{"formula": "intermetallic Zr2TaRh", "sg": "P4/mmm, No. 123", "xc": "r2SCAN", "volume [Å³/atom]": 18.9}
{"formula": "intermetallic LaPdAg", "sg": "Pmma, No. 51", "xc": "r2SCAN", "resistivity times mean free path along worst axis [×10⁻¹⁶ Ω m²]": 24.7}
{"formula": "tantalum tin selenide (Ta12SnSe3)", "sg": "P4mm, No. 99", "xc": "r2SCAN+rVV10", "density [g/cm³]": 14.09, "energy above competing phases [meV/atom]": 57, "cohesive energy [eV/atom]": 7.26, "states at Fermi level [per eV per atom]": 0.58}
{"formula": "intermetallic Mg5Ag4In", "sg": "P4/mmm, No. 123", "xc": "r2SCAN", "reflectance (450 nm) [%]": 81, "reflectance (550 nm) [%]": 83, "reflectance (633 nm) [%]": 82, "reflectance (650 nm) [%]": 81}
{"formula": "Ti4NiInN2", "sg": "P-6m2", "xc": "r2SCAN", "nearest neighbours (Ti–N) [Å]": 2.07, "nearest neighbours (Ti–Ni) [Å]": 2.60, "nearest neighbours (Ti–In) [Å]": 2.97}
{"formula": "pyrite-type GeN2", "sg": "Pa-3", "case": "(110) surface, ending in N over Ge2N2, from the bulk band edges", "xc": "HSE06", "surface electron affinity [eV]": 2.53}
{"formula": "strontium niobium tungsten nitride (Sr2NbWN5)", "sg": "Cmc2_1, No. 36", "xc": "r2SCAN", "mean phonon frequency (Sr) [cm-1]": 137, "mean phonon frequency (Nb) [cm-1]": 226, "mean phonon frequency (W) [cm-1]": 193, "mean phonon frequency (N) [cm-1]": 500}
{"formula": "intermetallic TaFeRhPt", "sg": "Pmmm, No. 47", "xc": "r2SCAN", "magnetisation [T]": 0.39, "spin polarisation at Fermi level [%]": -69}
{"formula": "intermetallic Ca4YIn5 (100) surface", "sg": "P4/mmm, No. 123", "case": "top layer Ca4Y, then 5 In", "xc": "r2SCAN", "work function [eV]": 2.88}
{"formula": "La3Au2", "sg": "P4/mbm", "xc": "r2SCAN", "permittivity at 633 nm (ε1)": -12, "permittivity at 633 nm (ε2)": 15}
{"formula": "NaCl-type GaTe", "case": "under biaxial strain of +0.75% in the (001) plane", "lab value": "unstrained GaTe (C2/m): volume 29.94 Å³/atom (diffraction)", "xc": "PET-MAD-S 1.6 (machine-learned potential)", "volume [Å³/atom]": 25.4}
{"formula": "sodium lithium neptunium oxide (Na3Li2NpO6)", "sg": "C2/m, No. 12", "xc": "r2SCAN", "energy above hull [meV/atom]": 8, "cohesive energy [eV/atom]": 4.65, "density [g/cm³]": 5.07, "formation energy with spin-orbit coupling [eV/atom]": -2.374}
{"formula": "cobalt palladium hafnium germanide (Co5PdHfGe4)", "sg": "Amm2, No. 38", "xc": "r2SCAN", "density of states within about 0.4 eV of the Fermi level [states/eV per atom]": 0.677, "energy of mixing from Co6HfGe4 and Pd6HfGe4 in the P-6m2 structure [meV/atom]": 28.34}
{"formula": "PdSb2(100)/Ca2GeO4(101) interface", "xc": "r2SCAN+rVV10", "remark": "this method failed a lab check: work of separation", "work of separation [J/m²]": 0.83}
{"formula": "RhMn3Te8", "sg": "R-3m", "case": "sheet, 1 layer", "xc": "rVV10", "cleavage energy [J/m2]": 0.47}
{"formula": "zinc manganese tantalum oxide (Zn2MnTaO6)", "sg": "P1, No. 1", "xc": "r2SCAN+U", "mean Bader charge (Zn) [e]": 1.36, "mean Bader charge (Mn) [e]": 1.88, "mean Bader charge (Ta) [e]": 3.02, "mean Bader charge (O) [e]": -1.27}
{"formula": "orthorhombic perovskite NbAgO3", "sg": "Pbcm, No. 57", "lab value": "band gap 2.8 eV (polycrystal, UV-vis absorption)", "xc": "r2SCANh", "calculated least direct gap [eV]": 3.01}
{"formula": "Ag15Ge15Sb20Se50 glass", "xc": "r2SCAN+rVV10", "remark": "a learned potential made the glass", "density [g/cm³]": 5.64}
{"formula": "potassium magnesium aluminum antimonide (KMgAlSb2)", "sg": "C2/m, No. 12", "xc": "HSE06", "calculated least direct gap [eV]": 1.40, "calculated band gap with spin-orbit coupling [eV]": 1.15, "calculated least direct gap with spin-orbit coupling [eV]": 1.23}
{"formula": "antipovite (Cu5O10P2)", "xc": "r2SCAN", "mean Bader basin volume (Cu) [Å³]": 10.8, "mean Bader basin volume (P) [Å³]": 2.8, "mean Bader basin volume (O) [Å³]": 13.4}
{"formula": "Ti2O9P2", "sg": "C2/m, No. 12", "case": "at a temperature of 600 K", "xc": "r2SCAN", "frequency below which heat is carried in 100 nm grains (50%) [cm-1]": 96, "frequency below which heat is carried in 100 nm grains (90%) [cm-1]": 409}
{"formula": "TlAu2Nb4CN", "sg": "R3m, No. 160", "xc": "r2SCAN", "formation energy [eV/atom]": -0.48}
{"formula": "Ba2YCr2F11", "sg": "P32", "xc": "r2SCAN+U", "volume [Å³/atom]": 14.7}
{"formula": "In0.35Zn0.26W0.2Sn0.19O1.765 glass", "xc": "r2SCAN+rVV10", "remark": "a learned potential made the glass; this method failed its lab check; its conductivities tend to be low", "Allen-Feldman thermal conductivity (100 K) [W/(m K)]": 0.400, "Allen-Feldman thermal conductivity (150 K) [W/(m K)]": 0.518, "Allen-Feldman thermal conductivity (200 K) [W/(m K)]": 0.599, "Allen-Feldman thermal conductivity (250 K) [W/(m K)]": 0.656, "Allen-Feldman thermal conductivity (400 K) [W/(m K)]": 0.745, "Allen-Feldman thermal conductivity (500 K) [W/(m K)]": 0.772}
{"formula": "intermetallic La2Rh4PdBi3", "sg": "P-4m2, No. 115", "xc": "MACE-MPA-0 (machine-learned potential)", "lowest optical phonon at the zone centre (negative if imaginary) [cm⁻¹]": 32.10}
{"formula": "A15 Mo3Si", "sg": "Pm-3n", "case": "at 300 K", "xc": "r2SCAN", "median free path (heat carriers) [nm]": 100, "median speed (heat carriers) [km/s]": 3.6, "median lifetime (heat carriers) [ps]": 28}
{"formula": "Cu2GeS3", "sg": "Imm2, No. 44", "case": "Pt_{Ge} center, site fraction 1/5", "xc": "v2-sregTM", "density of states within about 0.4 eV of the Fermi level [states/eV per atom]": 0.263}
{"formula": "CaAg2C2O6", "sg": "P-3, No. 147", "xc": "r2SCAN with spin–orbit coupling", "valence spin splitting [meV]": 0.00, "valence spin splitting coefficient α [eV Å]": 0.00, "conduction spin splitting [meV]": 0.00, "conduction spin splitting coefficient α [eV Å]": 0.00}
{"formula": "K4GaI5", "sg": "I4", "xc": "PET-MAD-S 1.6 (machine-learned potential)", "formation energy [eV/atom]": -1.54}
{"formula": "hafnium tantalum niobium carbide (HfTaNbC2)", "sg": "Imm2, No. 44", "xc": "r2SCAN", "lowest optical phonon at the zone centre (negative if imaginary) [cm⁻¹]": 121.9}
{"formula": "Cu2CdO4", "sg": "Fddd", "xc": "HSE06", "calculated least direct gap [eV]": 2.36, "calculated band gap with spin-orbit coupling [eV]": 2.19}
{"formula": "rubidium lead bromide (RbPb2Br5)", "sg": "I4/mcm, No. 140", "xc": "rev-vdW-DF2", "formation energy [eV/atom]": -1.18}